YNiGa2 (space group Cmmm) by DFT (r2SCAN) → volume 17.8 Å³/atom; vs observed: YNiGa2 (Cmcm): volume 17.18 Å³/atom (diffraction)
rhombohedral Mg4Pt3 (0001) (space group #166), 21.2 Å film by DFT (r2SCAN) → work function 3.30 eV
tetragonal Fr2TaSCl5 (space group #107) by r²SCAN+rVV10 → mean Bader charge (Fr) 0.89 e, mean Bader charge (Ta) 2.44 e, mean Bader charge (S) -0.85 e, mean Bader charge (Cl) -0.67 e
monoclinic Ca2FeRu3Si2P2 (space group #8) by DFT (r2SCAN) → density of states within about 0.4 eV of the Fermi level 0.485 states/eV per atom, energy relative to the C2 order -2.137 meV/atom
orthorhombic Fe2NiGe2 (space group #51) by DFT (r2SCAN) → electrons per atom (filled shells, Fe 3d) 6.8, band centre from the Fermi level (filled shells, Fe 3d) -2.87 eV, electrons per atom (filled shells, Ni 3d) 8.9, band centre from the Fermi level (filled shells, Ni 3d) -1.81 eV, electrons per atom (filled shells, Ge 4s) 1.5, band centre from the Fermi level (filled shells, Ge 4s) -9.47 eV
orthorhombic HoVO3 (space group #62), at 600 K by r²SCAN+U → frequency below which heat is carried in 100 nm grains (50%) 71 cm-1, frequency below which heat is carried in 100 nm grains (90%) 352 cm-1
trigonal Ni2Mn2Cr2O9 (space group #165), temperature: 300 by Boltzmann equation in r²SCAN+U (remark: without scattering by spins) → mean lattice thermal conductivity at 300 K by the Boltzmann equation in r2SCAN+U 27.13 W/(m K), lattice thermal conductivity in r2SCAN+U at 300 K in the worst direction 26.8 W/(m K), ratio of the best direction's lattice thermal conductivity to the worst's at 300 K by the Boltzmann equation in r2SCAN+U 1.04
amorphous C51H49 at 1.536 g/cm³ by r²SCAN+rVV10 (remark: a learned potential made the glass) → Cahill-Pohl minimum thermal conductivity at 300 K 1.6 W/(m K), Cahill-Pohl minimum thermal conductivity at high temperature 2.2 W/(m K), longitudinal speed of sound 7.34 km/s, transverse speed of sound 3.78 km/s